Calculations on RbKC2O2 in Cmcm with SevenNet-0 (machine-learned potential) yield a bulk elastic modulus of 17 GPa.

Calculations on Rb2TlSbCl6 in P21/c with r2SCAN+rVV10 yield a ΔE_hull of 25 meV/atom, an atomization energy per atom of 3.09 eV/atom, a ρ_calc of 3.65 g/cm^3 and a ΔH_f (incl. SOC) of -1.597 eV/atom.

With DFT-r2SCAN, we obtain for Rb2PdC2 in P-3m1 an electric field gradient (EFG) V_zz at rubidium nuclei of 6.46 ×10²¹ V/m², an asymmetry parameter of the electric field gradient at Rb of 0.00, an absolute value of the nuclear quadrupole coupling constant of rubidium of 20.8 MHz, a highest ν_NQR(Rb) of 10.4 MHz, an electric field gradient (EFG) V_zz at carbon nuclei of -5.07 ×10²¹ V/m² and an asymmetry parameter of the electric field gradient at C of 0.00.

With r2SCAN+rVV10, we obtain for Rb2PbBr4 in Pbca a ρ_calc of 4.25 g/cm^3, an energy relative to competing phases of 39 meV/atom and an atomization energy per atom of 3.10 eV/atom.

Calculations on SrPu(PO4)2 in C2/m with r2SCAN shifted to the HSE06 gap yield a RI (long-wavelength limit) of 1.73, an electronic dielectric constant of 3.01, an index of refraction at 589 nm of 1.76, a birefringence Δn at long wavelengths of 0.058, a birefringence value (Δn) at λ = 589 nm of 0.060 and an Abbe number of 32.

Calculations on DySc2Ru2Ir in P4/mmm with phonons alone in r2SCAN, at 300 K yield a r2SCAN electron mean free path at 300 K of 20.0 nm.

Calculations on Ca3AsP in P21/c with DFT-HSE06 yield a computed smallest direct gap of 1.47 eV and a computed band gap including spin-orbit coupling of 1.47 eV.

With DFT-r2SCAN, we obtain for a neutral vacancy on the boron sublattice (VB) in tetragonal dimanganese boride (B-rich conditions) an unrelaxed formation energy E_f of 1.92 eV.

With r2SCAN+rVV10, we obtain for amorphous Si0.91B0.09O0.206N1.166 (remark: a learned potential made the glass) a harmonic vibrational heat capacity per unit mass at 500 K of 0.975 J/(g K) and a harmonic vibrational heat capacity per unit mass at 600 K of 1.05 J/(g K).

With DFT-r2SCAN, we obtain for Sc3SbIn2F14 in Imm2 (at a pressure of 5 GPa) a d_max from F to its first coordination shell of 2.520 Å and a (V − V_0)/V_0 of -5.690 %.

With DFT-r2SCAN, we obtain for the (310) surface of ZrGeO4 in I41/amd a surface energy γ of 1.17 J/m2.

Calculations on La2PdPt3Sn2 in P3m1 with DFT-r2SCAN yield a hyperbolic bandwidth of 0.00 eV and an interband ε_2 averaged over 800–2500 nm of 20.

Calculations on a neutral vacancy on the palladium sublattice (VPd) in SrPdIn2 in Cmcm (Pd-rich conditions) with DFT-r2SCAN yield an unrelaxed formation energy E_f of 1.73 eV and a total moment difference (final − initial) of 0.0 Bohr magnetons.

With r2SCAN+rVV10, we obtain for LiSb2Te4 in R-3m an energy barrier for interlayer sliding of 1.61 meV/Å^2 and an interlayer sliding barrier (at the harder gap if there are two) of 1.61 meV/Å^2.

With r2SCAN+U, we obtain for NaAl2WO6 in C2/c a total magnetic moment per atom of 0.00 Bohr magnetons per atom.

In the lab, HoPO4 (I41/amd) shows a formation enthalpy of -1972 kJ/mol (powder, 298.15 K, oxide-melt solution calorimetry). With r2SCAN+rVV10, we obtain for HoPO4 in I41/amd a formation energy per atom of -3.38 eV/atom.

Experiment gives unstrained LiTaO3 (R3c) a thermal conductivity of 4.4 W/(m K) (298 K). Experiment gives unstrained LiTaO3 (trigonal, R3c) a thermal conductivity of 4.4 W/(m K). Calculations on LiNbO3-type lithium metatantalate (+3% uniaxial deformation along [0001]) with PET-OMat-S (machine-learned potential) yield a wavenumber of the lowest-lying optical phonon at the Brillouin zone centre (negative if imaginary) of 136.3 cm⁻¹, an average lattice thermal conductivity at 300 K of 4.697 W/(m·K), a κ_L (⊥ c, 300 K) of 4.296 W/(m·K), a κ_ph ∥ c at 300 K of 5.499 W/(m·K) and a mean κ_lat of the monoisotopic crystal at T = 300 K of 4.704 W/(m·K).

Calculations on HoSeF in Pnma (absolute temperature 300 K) with DFT-r2SCAN yield a κ_lat of 4.4 W/(m·K), an isotopically pure lattice thermal conductivity of 4.4 W/(m·K), a lattice thermal conductivity at a crystallite size of 100 nm of 3.2 W/(m·K), a lattice thermal diffusivity α_L of 2.4 mm²/s, an isochoric heat capacity Cv of 1.82 MJ/(m³ K) and a heat-capacity-weighted mean anharmonic linewidth relative to frequency (%) of 2.5.

Calculations on B2 MgTl with DFT-r2SCAN yield a stiffness matrix element C11 of 45.3 GPa, a stiffness matrix element C12 of 38.4 GPa and a stiffness matrix element C44 of 6.5 GPa.

Calculations on CaMnIrGe2 in I-4m2 with DFT-r2SCAN yield an unsigned on-site spin magnetic moment (Mn, w/ SOC) of 3.43 Bohr magnetons.

Calculations on the (001) surface of BaFe2(PO4)2 in P1 (ending in half a plane of Ba over O, P and 2 O, from the bulk band edges) with r2SCAN+U yield a surface ionization energy of 3.79 eV.

Calculations on MgIn2SnAs4 in I-42m with DFT-PBEsol yield an isotropic shear modulus μ (Hill approximation) of 23.81 GPa, a polycrystalline Young's modulus (Hill) of 62.17 GPa, an elastic tensor component C11 of 73.98 GPa, an elastic tensor component C12 of 43.11 GPa, an elastic tensor component C13 of 43.08 GPa and an elastic tensor component C33 of 73.17 GPa.

Calculations on Be4Ge5Sb6Te in F-43m with DFT-r2SCAN yield a ρ_calc of 5.28 g/cm^3, an energy relative to competing phases of 11 meV/atom, an atomization energy per atom of 3.31 eV/atom and a density of states at the Fermi level of 0.01 per eV per atom.

With r2SCAN+D4, we obtain for the (100) surface of LiCdBi in F-43m (remark: perhaps lowered by a distortion) a surface energy γ of 0.48 J/m2.

Experimentally, RhAsSe (pyrite-type derivative) has a density of 8.16 g/cm³ (298 K, X-ray density). With r2SCAN+rVV10, we obtain for RhAsSe in P213 a ρ_calc of 8.10 g/cm^3, an energy relative to competing phases of 10 meV/atom and an atomization energy per atom of 4.54 eV/atom.

Calculations on an interstitial hydrogen atom (H_i) in Na3ScF6 (sodium hexafluoroscandate) in P21/c with DFT-HSE06 yield a charge-state transition level (+/−) referenced to the VBM of 6.56 eV and a charge-state transition level (+/−) under the CBM of 2.77 eV.

Calculations on TaV3P2 in I4mm with DFT-r2SCAN yield a wavenumber of the lowest-lying optical phonon at the Brillouin zone centre (negative if imaginary) of 124.9 cm⁻¹.

Calculations on VCr3Pd12 in P4/mmm with DFT-r2SCAN yield a formation energy per atom of -0.20 eV/atom.

Calculations on CaAg2S2 in P-3m1 with DFT-r2SCAN yield a √⟨u_c²⟩ of Ag at 298 K of 0.148 Å, an Ag RMS displacement ⊥ c at 298 K of 0.148 Å, a √⟨u_c²⟩ of Ca at 298 K of 0.105 Å, a Ca RMS displacement ⊥ c at 298 K of 0.100 Å, a √⟨u_c²⟩ of S at 298 K of 0.097 Å and a S RMS displacement ⊥ c at 298 K of 0.098 Å.

Calculations on Co8AlSi4 in R-3m (u: 6.9, double counting: fixed, bands: pbesol, kelvin: 600) with PBEsol+DMFT at 600 K with U = 6.9 eV and a fixed double counting yield a magnetic-ion character at the poorer band edge in DMFT, set to 0 if gapless or if a wide band determines the gap of 0.00 %.

With DFT-r2SCAN, we obtain for NiZr2S4 in Cm an effective mass m_n* for electrons 2° away from the a axis of 0.74 m_e, an effective electron mass at 2° to the ab-plane normal of 0.83 m_e and an electron effective mass along [010] of 1.1 m_e.

Calculations on the nitrogen-yttrium pair (NO–YLa) in A-type lanthanum sesquioxide with DFT-HSE06 (remark: the host may rearrange around N_O–Y_La(+5); N_O–Y_La(+5) may not be converged) yield a defect magnetic moment μ in the q = +5 state of 0 Bohr magnetons.